Computed values

chalcopyrite CdGeAs2 [I-42d], at 300 K | r2SCAN+rVV10 | lattice contribution to the thermal conductivity parallel to a: 6.7 W/(m K) | b-axis lattice thermal conductivity: 6.7 W/(m K) | lattice thermal conductivity κ$_l$ in the c direction: 6.8 W/(m K) [observed: thermal conductivity = 4.18 W/(m K) (single crystal, in the basal plane), thermal conductivity = 4.8 W/(m K) (chalcopyrite, 300 K)]
orthorhombic KAsS$_3$ [Immm] | mBEEF (remark: doubtful: it includes the strain energy of another functional's geometry) | ΔH$_f$: -0.60 eV atom⁻¹
Mn12O5F19 [P1] | r2SCAN+U | Mn 3d projected DOS at the Fermi level (states/eV per Mn atom): 0.34 | O 2p projected DOS at the Fermi level (states/eV per O atom): 0.46 | F 2p projected DOS at the Fermi level (states/eV per F atom): 0.061
tetragonal ZrCoCu$_2$ [I4/mmm] | r2SCAN | second-order elastic constant C$_{11}$: 207 GPa | second-order elastic constant C$_{12}$: 156 GPa | second-order elastic constant C$_{13}$: 127 GPa | second-order elastic constant C$_{33}$: 223 GPa | second-order elastic constant C$_{44}$: 81.5 GPa | second-order elastic constant C$_{66}$: 36.0 GPa
tetragonal ordered Hg$_{0.5}$Zn$_{0.5}$S [P-4m2], (112) surface, S-terminated, with HgZn beneath, from the bulk band edges | r2SCAN | surface electron affinity χ: 4.97 eV
trigonal SrZn$_2$N$_2$ [P-3m1] | HSE06 | calculated direct band gap: 1.65 eV [observed: band gap = 1.6 eV (powder)]
orthorhombic Fe$_2$Ga$_2$Ge$_3$ [Amm2] | r2SCAN | density: 6.27 g/cc | energy above the convex hull of competing phases: 80 meV atom⁻¹ | cohesive energy (E$_{coh}$): 3.79 eV atom⁻¹ | Fermi-level density of states: 0.32 per eV per atom
monoclinic Ag$_2$CdGeSeTe$_3$ [Cm], +2% [100] uniaxial strain, lateral dimensions fixed | rSCAN (remark: doubtful: the gap is so narrow that the bands may be crossed or inverted) | calculated minimum direct band gap: 0.109 eV
θ-Al2O3 [C2/m], at 4.5 GPa | r2SCAN | cell volume per atom: 9.2 A^3/atom [observed: Al2O3 (C2/m) at ambient pressure: volume = 9.37 Å³/atom (diffraction)]
monoclinic Al$_4$SnS$_7$ [Pc] | r2SCAN | ΔH$_f$: -1.14 eV atom⁻¹
orthorhombic Sc$_2$HfPt$_3$ [Immm] | HSE06 | lowest zone-centre optic mode frequency (negative when imaginary): 65.80 cm^-1
Ag2SnGeTe4 [Fmm2], neutral Te vacancy (site 1 of 2), 32-atom cell | HISS | density of states within about 0.4 eV of the Fermi energy: 0.024 states/eV per atom
cubic HoRh$_3$C [Pm-3m] | r2SCAN + SOC (remark: The undoped crystal's own electrons and holes change the coefficient by 10 μV/K or more up to 10²⁰ per cm³ at 300 K, up to 10²¹ at 600 K and up to 10²¹ at 900 K, and the second set's often at heavier doping and lower temperature too. Those values, of which some even have their sign reversed, hang on the overlap, and on giving electrons and holes the same relaxation time. r2SCAN can close a real gap. In the DFT code and without spin-orbit coupling, HSE06 gives these bands no gap) | thermoelectric power of the undoped crystal at 300 K with density-of-states scattering: 12 μV/K | thermoelectric power of the undoped crystal at 600 K with density-of-states scattering: 31 μV/K | thermoelectric power of the undoped crystal at 900 K with density-of-states scattering: 25 μV/K
orthorhombic ordered Ga$_{0.25}$Al$_{0.75}$N [Amm2] | GW (G0W0@HSE06) | calculated electronic band gap: 4.94 eV [observed: Ga0.25Al0.75N (alloy, wurtzite, P63mc): band gap = 5.25 eV (film, 300 K, deep-UV photoluminescence)]
double half-Heusler Ti$_2$FeNiSb$_2$ [I-42d] | r2SCAN | n(Ti 3d) per atom summed over filled states: 2.9 | mean energy of the filled titanium 3d states measured from the valence band edge: -1.57 eV | n(Fe 3d) per atom summed over filled states: 7.2 | mean energy of the filled iron 3d states measured from the valence band edge: -1.07 eV | n(Ni 3d) per atom summed over filled states: 8.9 | mean energy of the filled nickel 3d states measured from the valence band edge: -2.30 eV
orthorhombic red copper oxide (Cu$_2$O) [Cmcm], hole-type charge carriers | HSE06 + SOC | thermopower at 900 K for a doping level of 1e+18 cm⁻³: 821 μV/K | thermopower at 900 K for a doping level of 1e+19 cm⁻³: 622 μV/K | thermopower at 900 K for a doping level of 1e+20 cm⁻³: 424 μV/K | thermopower at 900 K for a doping level of 1e+21 cm⁻³: 230 μV/K